{"compound": "ScAuO2", "space_group": "R-3m", "method": "PBEsol", "minimum optical phonon frequency ω_min at the Γ point (imaginary modes negative) [cm^-1]": 111.1, "ε_∞ (isotropic average)": 7.619, "CTE perpendicular to c at room temperature [10⁻⁶/K]": 8.719, "linear thermal expansion coefficient parallel to the c axis at room temperature [10⁻⁶/K]": -2.707, "constant-pressure heat capacity (Cp) at room temperature [J/(mol K)]": 80.56, "S_298.15 [J/(mol K)]": 99.04}
{"compound": "MgHfN2", "space_group": "#166", "method": "PBEsol", "minimum optical phonon frequency ω_min at the Γ point (imaginary modes negative) [cm^-1]": 163.6, "average linear CTE at room temperature [10⁻⁶/K]": 8.348, "CTE perpendicular to c at room temperature [10⁻⁶/K]": 7.530, "linear thermal expansion coefficient parallel to the c axis at room temperature [10⁻⁶/K]": 9.983, "mean Gruneisen parameter ⟨γ⟩ (300 K)": 1.717, "constant-pressure heat capacity (Cp) at room temperature [J/(mol K)]": 76.88}
{"compound": "Ga2AlBSb4", "space_group": "#111", "method": "PET-OMAD-S (machine-learned potential)", "minimum optical phonon frequency ω_min at the Γ point (imaginary modes negative) [cm^-1]": 57.13, "average linear CTE at room temperature [10⁻⁶/K]": 4.924, "mean Gruneisen parameter ⟨γ⟩ (300 K)": 0.583, "constant-pressure heat capacity (Cp) at room temperature [J/(mol K)]": 181.84, "S_298.15 [J/(mol K)]": 271.52}
{"compound": "IrPtSi", "space_group": "#216", "method": "r2SCAN", "minimum optical phonon frequency ω_min at the Γ point (imaginary modes negative) [cm^-1]": 189.4, "average linear CTE at room temperature [10⁻⁶/K]": 6.307, "mean Gruneisen parameter ⟨γ⟩ (300 K)": 1.962, "constant-pressure heat capacity (Cp) at room temperature [J/(mol K)]": 68.55, "S_298.15 [J/(mol K)]": 88.11}
{"compound": "Ga2AlBN4", "space_group": "#111", "method": "PET-OMAD-S (machine-learned potential)", "minimum optical phonon frequency ω_min at the Γ point (imaginary modes negative) [cm^-1]": 190.8, "average linear CTE at room temperature [10⁻⁶/K]": 3.386, "mean Gruneisen parameter ⟨γ⟩ (300 K)": 0.831, "constant-pressure heat capacity (Cp) at room temperature [J/(mol K)]": 124.88, "S_298.15 [J/(mol K)]": 96.16}
{"compound": "WC-type NbN", "space_group": "#187", "system": "pressurized to 2.5 GPa", "measured": "NbN (fcc, Fm-3m) at ambient pressure: linear thermal expansion coefficient = 10.1 10⁻⁶/K; NbN (phase not stated) at ambient pressure: linear thermal expansion coefficient = 10.1 10⁻⁶/K (293 to 543 K); NbN (θ) at ambient pressure: heat capacity = 37.5 J/(mol K) (298.15 K)", "method": "PET-OMAD-S (machine-learned potential)", "minimum optical phonon frequency ω_min at the Γ point (imaginary modes negative) [cm^-1]": 512.8, "average linear CTE at room temperature [10⁻⁶/K]": 5.365, "CTE perpendicular to c at room temperature [10⁻⁶/K]": 6.219, "linear thermal expansion coefficient parallel to the c axis at room temperature [10⁻⁶/K]": 3.656, "mean Gruneisen parameter ⟨γ⟩ (300 K)": 1.675, "constant-pressure heat capacity (Cp) at room temperature [J/(mol K)]": 37.62}
{"compound": "hexagonal Be3N2", "measured": "Be3N2 (Ia-3): linear thermal expansion coefficient = 2.5 10⁻⁶/K, heat capacity = 15.38 cal/(mol K)", "method": "r2SCAN", "minimum optical phonon frequency ω_min at the Γ point (imaginary modes negative) [cm^-1]": 247.1, "average linear CTE at room temperature [10⁻⁶/K]": 4.786, "CTE perpendicular to c at room temperature [10⁻⁶/K]": 7.531, "linear thermal expansion coefficient parallel to the c axis at room temperature [10⁻⁶/K]": -0.702, "mean Gruneisen parameter ⟨γ⟩ (300 K)": 0.981, "constant-pressure heat capacity (Cp) at room temperature [J/(mol K)]": 66.05}
{"compound": "WPt3", "space_group": "#123", "method": "r2SCAN", "minimum optical phonon frequency ω_min at the Γ point (imaginary modes negative) [cm^-1]": 72.02, "average linear CTE at room temperature [10⁻⁶/K]": 8.075, "mean Gruneisen parameter ⟨γ⟩ (300 K)": 2.573, "constant-pressure heat capacity (Cp) at room temperature [J/(mol K)]": 100.20, "S_298.15 [J/(mol K)]": 156.48}
{"compound": "PdNiIn2", "space_group": "#225", "method": "PBEsol", "minimum optical phonon frequency ω_min at the Γ point (imaginary modes negative) [cm^-1]": 97.49, "average linear CTE at room temperature [10⁻⁶/K]": 18.67, "mean Gruneisen parameter ⟨γ⟩ (300 K)": 3.048, "constant-pressure heat capacity (Cp) at room temperature [J/(mol K)]": 103.12, "S_298.15 [J/(mol K)]": 172.12}
{"compound": "Ti2Pt", "space_group": "#139", "method": "r2SCAN", "minimum optical phonon frequency ω_min at the Γ point (imaginary modes negative) [cm^-1]": 143.5, "average linear CTE at room temperature [10⁻⁶/K]": 9.630, "mean Gruneisen parameter ⟨γ⟩ (300 K)": 2.039, "constant-pressure heat capacity (Cp) at room temperature [J/(mol K)]": 71.73, "S_298.15 [J/(mol K)]": 99.81}
{"compound": "Sr2SSe", "space_group": "R-3m", "method": "r2SCAN", "minimum optical phonon frequency ω_min at the Γ point (imaginary modes negative) [cm^-1]": 102.3, "average linear CTE at room temperature [10⁻⁶/K]": 13.36, "CTE perpendicular to c at room temperature [10⁻⁶/K]": 13.58, "linear thermal expansion coefficient parallel to the c axis at room temperature [10⁻⁶/K]": 12.92, "mean Gruneisen parameter ⟨γ⟩ (300 K)": 1.426, "constant-pressure heat capacity (Cp) at room temperature [J/(mol K)]": 97.44}
{"compound": "Sc3Zr", "space_group": "#123", "method": "r2SCAN", "minimum optical phonon frequency ω_min at the Γ point (imaginary modes negative) [cm^-1]": 99.30, "average linear CTE at room temperature [10⁻⁶/K]": 7.691, "mean Gruneisen parameter ⟨γ⟩ (300 K)": 0.825, "constant-pressure heat capacity (Cp) at room temperature [J/(mol K)]": 100.40, "S_298.15 [J/(mol K)]": 147.08}
{"compound": "RuSi", "space_group": "#129", "method": "PBEsol", "minimum optical phonon frequency ω_min at the Γ point (imaginary modes negative) [cm^-1]": 146.7, "average linear CTE at room temperature [10⁻⁶/K]": 5.906, "mean Gruneisen parameter ⟨γ⟩ (300 K)": 1.443, "constant-pressure heat capacity (Cp) at room temperature [J/(mol K)]": 43.92, "S_298.15 [J/(mol K)]": 47.68}
{"compound": "Y6Al2N", "space_group": "#225", "method": "PET-OMAD-S (machine-learned potential)", "minimum optical phonon frequency ω_min at the Γ point (imaginary modes negative) [cm^-1]": 43.29, "average linear CTE at room temperature [10⁻⁶/K]": 10.35, "mean Gruneisen parameter ⟨γ⟩ (300 K)": 1.211, "constant-pressure heat capacity (Cp) at room temperature [J/(mol K)]": 211.86, "S_298.15 [J/(mol K)]": 304.11}
{"compound": "TiAl3", "space_group": "#47", "measured": "TiAl3 (I4/mmm): linear thermal expansion coefficient = 14 10⁻⁶/K; TiAl3 (I4/mmm): heat capacity = 98.38 J/(mol K) (298 K), standard entropy = 92.4 J/(mol K) (powder, 298.15 K, adiabatic calorimetry)", "method": "PET-OMAD-S (machine-learned potential)", "minimum optical phonon frequency ω_min at the Γ point (imaginary modes negative) [cm^-1]": 132.8, "average linear CTE at room temperature [10⁻⁶/K]": 12.68, "mean Gruneisen parameter ⟨γ⟩ (300 K)": 1.537, "constant-pressure heat capacity (Cp) at room temperature [J/(mol K)]": 91.28, "S_298.15 [J/(mol K)]": 99.64}
{"compound": "BeSe", "space_group": "#136", "method": "PBEsol", "minimum optical phonon frequency ω_min at the Γ point (imaginary modes negative) [cm^-1]": 37.91, "constant-pressure heat capacity (Cp) at room temperature [J/(mol K)]": 39.98, "S_298.15 [J/(mol K)]": 45.36}